{"formula": "BeCaNH", "sg": "No. 156", "xc": "PBEsol+D3(BJ)", "mean electron mass [electron masses]": 0.51}
{"formula": "AgIr5", "sg": "No. 123", "xc": "PET-OMAD-S (machine-learned potential)", "energy of formation [eV per atom]": 0.13}
{"formula": "Rh2Sb", "sg": "No. 62", "xc": "r2SCAN meta-GGA", "electron phonon coupling lambda": 0.35, "three lowest branches share of lambda [%]": 18, "superconducting temperature [K]": 0.00, "superconducting temperature anisotropic [K]": 0.10, "Sommerfeld coefficient with phonon enhancement [mJ/(K² mol of formula units)]": 5.5, "states of both spins at Fermi level [per eV per atom]": 0.57}
{"formula": "CuLi5Se3", "sg": "No. 15", "xc": "r2SCAN meta-GGA", "distance to the next valence band [eV]": 0.01}
{"formula": "ordered YGaGe0.5Si0.5", "sg": "No. 38", "xc": "r2SCAN meta-GGA", "volume [Å³ per atom]": 20.1}
{"formula": "CuAgF3", "sg": "No. 12", "xc": "r2SCAN meta-GGA", "hole mass (along b) [m_e]": 1.6, "hole mass (along c) [m_e]": 4.9}
{"formula": "zinc hypophosphite", "sg": "No. 51", "xc": "r2SCAN+rVV10", "energy of formation [eV per atom]": -1.23}
{"formula": "GaNb6Sb", "sg": "No. 200", "xc": "r2SCAN meta-GGA", "interband ε2 (0.5 eV)": 88, "interband ε2 (0.75 eV)": 56, "interband ε2 (1 eV)": 38, "interband ε2 (1.25 eV)": 40, "interband ε2 (1.5 eV)": 36, "interband ε2 (2 eV)": 26}
{"formula": "rubidium tetrachloroaurate", "sg": "No. 15", "experiment": "b = 5.902 Å (crystal structure determination, on the paper's own axes)", "xc": "GGA-PBEsol", "lattice constant a [Å]": 12.276, "lattice constant b [Å]": 5.861, "lattice constant c [Å]": 9.922}
{"formula": "TlAuI6", "sg": "P-1", "xc": "r2SCAN+rVV10", "calculated least direct gap [eV]": 0.87, "calculated band gap with spin-orbit coupling [eV]": 0.64}
{"formula": "CuKRbBr4", "sg": "No. 11", "xc": "HSE06 hybrid DFT", "calculated band gap [eV]": 1.83}
{"formula": "TaK2FrTe4", "sg": "No. 121", "xc": "r2SCAN+rVV10", "field gradient Vzz (Fr) [×10²¹ V/m²]": -20.1, "field gradient's asymmetry (Fr)": 0.00, "field gradient Vzz (K) [×10²¹ V/m²]": -2.28, "field gradient's asymmetry (K)": 0.31, "quadrupole coupling size (K) [MHz]": 3.32, "highest NQR line (K) [MHz]": 1.69}
{"formula": "Sn5Ga3", "sg": "No. 123", "xc": "r2SCAN meta-GGA", "interband ε2 (3 eV)": 7.2, "interband ε2 (5 eV)": 2.2}
{"formula": "Sn2FeLa6", "sg": "No. 225", "xc": "r2SCAN meta-GGA", "elastic constant (C11) [GPa]": 55.2, "elastic constant (C12) [GPa]": 33.0, "elastic constant (C44) [GPa]": 34.2}
{"formula": "Mg6AuSn", "sg": "P4/mmm", "xc": "r2SCAN meta-GGA", "states at Fermi level with spin-orbit coupling [per eV per atom]": 0.32}
{"formula": "Al4CuBSe8 (310)", "sg": "No. 216", "xc": "r2SCAN meta-GGA", "surface energy [J/m²]": 0.24}